Formula & Space group & Case & Theory & Remark & Result & observed \\
\hline
cubic antiperovskite Ca3SnO & - & uniaxial [111] strain of -4.5% & DFT-PBEsol & - & V/N 21.2 A^3/atom & unstrained Ca3SnO (Pm-3m): volume = 22.59 Å³/atom (diffraction) \\
ScZrRu2 & I4/mmm & - & r²SCAN+rVV10 & - & mean density of states in a window of roughly ±0.4 eV centred on E_F 0.457 states/eV per atom & - \\
La2Zn7Ge & P-4m2 & - & DFT-r2SCAN & - & rigidity modulus 38.0 GPa; tensile modulus 98.1 GPa; lateral contraction ratio ν 0.29; mass density 6.94 g/cc; bulk modulus 77.7 GPa; universal anisotropy index (5G_V/G_R + K_V/K_R − 6) 0.34 & - \\
perovskite GdMnO3(201) surface & - & - & DFT-r2SCAN & may be polar & surface energy σ 1.29 J/m^2 & - \\
BaSc2Bi2 & I4/mmm & - & r²SCAN+rVV10 & - & modulus of the Sc atomic spin moment with SO coupling 0.56 Bohr magnetons; net spin moment μ_S from a spin-orbit calculation 1.88 μB per formula unit & - \\
K2Sm2IrO7 & R-3c & for T = 600 K & DFT-r2SCAN & - & ω at 50% κ_ph accumulation 46 cm⁻¹; ω at 90% κ_ph accumulation 128 cm⁻¹ & - \\
TiAg5 & P4/mmm & - & EAM (force field) & - & V/N 17.3 A^3/atom & - \\
NbNiTe2 & P21/c & - & r²SCAN+rVV10 & - & zz component of the Ni electric-field-gradient tensor in its principal axis system 1.38 ×10²¹ V/m²; EFG asymmetry (Ni) 0.77; magnitude of e²qQ/h at the Ni site 5.39 MHz; highest nuclear quadrupole resonance frequency of nickel 2.95 MHz; zz component of the Nb electric-field-gradient tensor in its principal axis system 6.34 ×10²¹ V/m²; EFG asymmetry (Nb) 0.24 & - \\
magnetoplumbite-type BaFe12O19 & - & - & PBE0 & - & spin moment of iron 4.00 Bohr magnetons; spin moment of oxygen 0.39 Bohr magnetons & ordered moment = 4.27 μB (single crystal, for Fe, 4 K, single-crystal neutron diffraction) \\
Cu2GeO3 & Pmmn & - & r²SCAN+U+rVV10 & - & mass density 6.12 g/cc; decomposition energy (negative if stable) 190 meV per atom; Fermi-level density of states 0.06 per eV per atom & - \\
Pd4Ag5 & I4/mmm & - & DFT-r2SCAN & - & Ag–Ag nearest-neighbor distance 2.81 Å; shortest Pd–Ag bond length 2.82 Å & - \\
HgTc2O8 & P-3m1 & - & r²SCAN+rVV10 shifted to the HSE06 gap & - & threshold energy for direct absorption of 1 per micrometer 4.62 eV; calculated energy difference ΔE (absorption onset minus band gap) 0.18 eV; threshold energy for direct absorption of 10 per micrometer 4.67 eV; 589 nm absorption coefficient due to k-conserving transitions 0.00 per μm; maximum theoretical PV efficiency for a 0.5-micrometer-thick absorber (direct absorption only) 0.0 % & - \\
TaRu2Be & Fm-3m & - & DFT-r2SCAN & - & average QTAIM charge of Ta 1.33 e; average QTAIM charge of Ru -1.36 e; average QTAIM charge of Be 1.39 e & - \\
InW3O9 & P6mm & - & DFT-r2SCAN & - & enthalpy of formation -2.16 eV/atom & - \\
GaAl2N3 & P3m1 & (0001) biaxial strain, ε = +2% & DFT-PBEsol & - & lowest zone-center optical phonon frequency (negative if imaginary) 147.7 cm⁻¹; κ_l,avg (300 K) 104.5 W/mK; κ_L perpendicular to c at room temperature 125.2 W/mK; c-axis κ_lat at room temperature 63.19 W/mK; isotropic average of the lattice thermal conductivity tensor at room temperature in the absence of isotopic disorder 109.6 W/mK & - \\
Ti5Si3–AlGaAs2(110) interface & - & - & DFT-r2SCAN & - & interfacial energy σ 0.859 J/m^2 & - \\
Pd4CuAu & P4/mmm & - & DFT-r2SCAN & - & elastic tensor component C11 261 GPa; elastic tensor component C12 113 GPa; elastic tensor component C13 160 GPa; elastic tensor component C33 199 GPa; elastic tensor component C44 74.3 GPa; elastic tensor component C66 22.6 GPa & - \\
GdMgCuAs2 & P3m1 & - & DFT-r2SCAN & - & formation energy relative to the convex hull 10 meV per atom; crystal binding energy relative to isolated atoms 4.04 eV/atom; mass density 6.29 g/cc & - \\
Mg3Pd4Al2 & P-3m1 & - & DFT-r2SCAN & - & Re(ε) at 633 nm -8.2; imaginary part of the dielectric function at 633 nm 4.9 & - \\
a-Ge0.4Se0.39S0.21 & - & - & r²SCAN+rVV10 & a learned potential made the glass; this method failed its lab check; its conductivities tend to be low & Allen-Feldman thermal conductivity at 600 K 0.185 W/mK & - \\
Zn2SiO4-III & Pnma & P_Si, defect formation energy minimized over growth conditions & r²SCAN with HSE06 band edges & - & charge-state +1 formation energy (E_F at the VB maximum) -3.37 eV; charge-state 0 formation energy (E_F at the VB maximum) 1.21 eV & - \\
Er2FeSi2 & C2/m & - & DFT-r2SCAN & - & Re(ε) at 633 nm 3.0; imaginary part of the dielectric function at 633 nm 18 & - \\
amorphous Al68Mg23B9 oxynitride with 9% N & - & - & r²SCAN+rVV10 & a learned potential made the glass; this method failed its lab check; its conductivities tend to be low & Allen-Feldman thermal conductivity at room temperature 1.38 W/mK; thermal diffusivity D at room temperature 0.573 mm²/s & - \\
NdB6 & Pm-3m & - & r²SCAN+D4 & - & enthalpy of formation -0.55 eV/atom & formation enthalpy = -327 kJ/mol (at 298 K) \\